Computed values

Q: What does PET-OMAD-S (machine-learned potential) give for Zr<sub>5</sub>Mo<sub>2</sub> in I4/mmm?
A: The elastic constant C44 is 19.64 GPa, the Poisson's ratio (Hill average) is 0.404, the longitudinal speed of sound in a polycrystal is 4.032 km/s, the transverse speed of sound in a polycrystal is 1.618 km/s and the elastic Debye temperature is 201.8 K.

Q: What does r²SCAN give for RuCuAl<sub>2</sub> in Fm-3m?
A: The elastic constant C44 is 115.7 GPa and the Poisson's ratio (Hill average) is 0.345.

Q: What does PET-OMat-S (machine-learned potential) give for ordered Cd<sub>0.2</sub>Zn<sub>0.8</sub>Te in I-4?
A: The elastic constant C44 is 26.69 GPa, the Poisson's ratio (Hill average) is 0.296, the longitudinal speed of sound in a polycrystal is 3.499 km/s, the transverse speed of sound in a polycrystal is 1.883 km/s and the elastic Debye temperature is 199.6 K.

Task: estimate the PET-MAD-S 1.6+D3(BJ) (machine-learned potential) result for Ga<sub>7</sub>As<sub>6</sub>Sb in I-4m2.
Answer: elastic constant C44 51.34 GPa, Poisson's ratio (Hill average) 0.240, Vickers hardness (empirical estimate) 5.978 GPa, longitudinal speed of sound in a polycrystal 4.631 km/s, transverse speed of sound in a polycrystal 2.707 km/s and elastic Debye temperature 313.1 K

Q: What does SevenNet-0 (machine-learned potential) give for CsLi<sub>2</sub>Cl<sub>3</sub> in P-4m2?
A: The elastic constant C44 is 11.95 GPa, the Poisson's ratio (Hill average) is 0.302, the longitudinal speed of sound in a polycrystal is 3.572 km/s, the transverse speed of sound in a polycrystal is 1.902 km/s and the elastic Debye temperature is 213.2 K.

Q: What does GGA-PBEsol give for chalcopyrite copper indium ditelluride?
A: The elastic constant C44 is 28.34 GPa, the Poisson's ratio (Hill average) is 0.320, the longitudinal speed of sound in a polycrystal is 3.591 km/s, the transverse speed of sound in a polycrystal is 1.847 km/s and the elastic Debye temperature is 199.0 K.
As measured, it has a Poisson's ratio of 0.313, a longitudinal speed of sound of 3.52 km/s (at room temperature, by ultrasonic pulse-echo, on a polycrystal), a transverse speed of sound of 1.853 km/s (polycrystal, 295 K, ultrasonic pulse-echo) and a Debye temperature of 197.5 K (polycrystal, from elastic constants, pulse-echo overlap sound velocities).

Q: What does MACE-MPA-0 (machine-learned potential) give for TiNb<sub>2</sub>Al<sub>2</sub> in P4/mbm?
A: The elastic constant C44 is 117.8 GPa, the Poisson's ratio (Hill average) is 0.304, the longitudinal speed of sound in a polycrystal is 7.249 km/s, the transverse speed of sound in a polycrystal is 3.848 km/s and the elastic Debye temperature is 497.0 K.

Q: What does PET-MAD-S 1.6 (machine-learned potential) give for Ga<sub>4</sub>BP<sub>5</sub> in I-4m2?
A: The elastic constant C44 is 78.71 GPa, the Poisson's ratio (Hill average) is 0.220, the Vickers hardness (empirical estimate) is 9.601 GPa, the longitudinal speed of sound in a polycrystal is 6.626 km/s, the transverse speed of sound in a polycrystal is 3.969 km/s and the elastic Debye temperature is 496.2 K.

Q: What does EAM (force field) give for TaCo<sub>2</sub>Al<sub>5</sub> in I4/mmm (remark: doubtful: it relaxed to a cell whose proportions differ from the given one's by over 8%)?
A: The elastic constant C44 is 56.76 GPa, the Poisson's ratio (Hill average) is 0.388, the longitudinal speed of sound in a polycrystal is 5.212 km/s, the transverse speed of sound in a polycrystal is 2.229 km/s and the elastic Debye temperature is 303.3 K.

Q: What does PET-OMAD-S (machine-learned potential) give for InAl<sub>2</sub>NAs<sub>2</sub> in P3m1?
A: The elastic constant C44 is 28.54 GPa, the Poisson's ratio (Hill average) is 0.304, the Vickers hardness (empirical estimate) is 5.401 GPa, the longitudinal speed of sound in a polycrystal is 5.263 km/s, the transverse speed of sound in a polycrystal is 2.794 km/s and the elastic Debye temperature is 341.9 K.

Q: What does PET-MAD-S 1.6 (machine-learned potential) give for In3GaAl3P7 in R3m?
A: The elastic constant C44 is 34.13 GPa, the Poisson's ratio (Hill average) is 0.274, the Vickers hardness (empirical estimate) is 5.844 GPa, the longitudinal speed of sound in a polycrystal is 5.771 km/s, the transverse speed of sound in a polycrystal is 3.222 km/s and the elastic Debye temperature is 377.4 K.

Task: estimate the PET-OMat-S (machine-learned potential) result for Ru2CoNiAl4 in P4mm.
Answer: elastic constant C44 114.2 GPa, Poisson's ratio (Hill average) 0.270, longitudinal speed of sound in a polycrystal 6.603 km/s, transverse speed of sound in a polycrystal 3.706 km/s and elastic Debye temperature 525.5 K

Q: What does PET-OMAD-S (machine-learned potential) give for Au<sub>5</sub>Cu<sub>3</sub> in P4/mmm?
A: The elastic constant C44 is 44.44 GPa, the Poisson's ratio (Hill average) is 0.398, the longitudinal speed of sound in a polycrystal is 3.510 km/s, the transverse speed of sound in a polycrystal is 1.443 km/s and the elastic Debye temperature is 197.7 K.

Task: estimate the vdW-DF2 result for NaCuS in P6<sub>3</sub>/mmc.
Answer: elastic constant C44 10.45 GPa, Poisson's ratio (Hill average) 0.304, longitudinal speed of sound in a polycrystal 4.349 km/s, transverse speed of sound in a polycrystal 2.306 km/s and elastic Debye temperature 285.4 K

Q: What does SevenNet-0 (machine-learned potential) give for Ta<sub>2</sub>NbGe<sub>2</sub> in P4/mbm?
A: The elastic constant C44 is 40.27 GPa, the Poisson's ratio (Hill average) is 0.402, the longitudinal speed of sound in a polycrystal is 4.193 km/s, the transverse speed of sound in a polycrystal is 1.697 km/s and the elastic Debye temperature is 222.1 K.

Task: estimate the MACE-MPA-0 (machine-learned potential) result for Hf<sub>5</sub>Ru<sub>4</sub>Co in P4/mmm.
Answer: elastic constant C44 67.19 GPa, Poisson's ratio (Hill average) 0.311, longitudinal speed of sound in a polycrystal 4.622 km/s, transverse speed of sound in a polycrystal 2.422 km/s and elastic Debye temperature 315.2 K

Task: estimate the PET-OMat-S (machine-learned potential) result for NaLi<sub>2</sub>Bi in R3m.
Answer: elastic constant C44 5.34 GPa, Poisson's ratio (Hill average) 0.199, longitudinal speed of sound in a polycrystal 2.839 km/s, transverse speed of sound in a polycrystal 1.741 km/s and elastic Debye temperature 191.0 K

Q: What does SevenNet-l3i5 (machine-learned potential) give for Sr<sub>2</sub>ZnO<sub>3</sub> in P-3m1 (constrained to the Ca<sub>2</sub>ZnO<sub>3</sub> lattice)?
A: The elastic constant C44 is 79.17 GPa, the Poisson's ratio (Hill average) is 0.403, the longitudinal speed of sound in a polycrystal is 5.791 km/s, the transverse speed of sound in a polycrystal is 2.332 km/s and the elastic Debye temperature is 337.1 K.

Task: estimate the PET-OMAD-S (machine-learned potential) result for Mo<sub>2</sub>RuAg in P4mm.
Answer: elastic constant C44 7.71 GPa and Poisson's ratio (Hill average) 0.449

Task: estimate the MACE-MPA-0 (machine-learned potential) result for Sc<sub>2</sub>Rh<sub>4</sub>Zn<sub>2</sub>B in I4/mmm.
Answer: elastic constant C44 11.27 GPa and Poisson's ratio (Hill average) 0.399

Q: What does PET-OMat-S (machine-learned potential) give for InSnBi in I4mm?
A: The elastic constant C44 is 13.11 GPa, the Poisson's ratio (Hill average) is 0.435, the longitudinal speed of sound in a polycrystal is 2.462 km/s, the transverse speed of sound in a polycrystal is 0.832 km/s and the elastic Debye temperature is 91.19 K.

Task: estimate the MACE-MPA-0 (machine-learned potential) result for Gd3NiAl3Ge2 in P-62m.
Answer: elastic constant C44 71.13 GPa, Poisson's ratio (Hill average) 0.250, longitudinal speed of sound in a polycrystal 4.521 km/s, transverse speed of sound in a polycrystal 2.609 km/s and elastic Debye temperature 318.0 K

Task: estimate the PET-MAD-S 1.6 (machine-learned potential) result for tetragonal germanium(IV) sulfide in I-42d.
Answer: elastic constant C44 27.02 GPa, Poisson's ratio (Hill average) 0.228, longitudinal speed of sound in a polycrystal 3.901 km/s, transverse speed of sound in a polycrystal 2.317 km/s and elastic Debye temperature 263.7 K
Measurements on GeS2 (amorphous) find a Debye temperature of 170 K (low-temperature limit).

Q: What does EAM (force field) give for Co<sub>2</sub>AuCu in P4/mmm (remark: doubtful: it relaxed to a cell whose proportions differ from the given one's by over 8%)?
A: The elastic constant C44 is 72.30 GPa, the Poisson's ratio (Hill average) is 0.360, the longitudinal speed of sound in a polycrystal is 4.142 km/s, the transverse speed of sound in a polycrystal is 1.935 km/s and the elastic Debye temperature is 277.8 K.

Q: What does PET-MAD-S 1.6 (machine-learned potential) give for GaAlPSb in R3m?
A: The elastic constant C44 is 31.64 GPa, the Poisson's ratio (Hill average) is 0.264, the Vickers hardness (empirical estimate) is 5.397 GPa, the longitudinal speed of sound in a polycrystal is 5.130 km/s, the transverse speed of sound in a polycrystal is 2.907 km/s and the elastic Debye temperature is 331.4 K.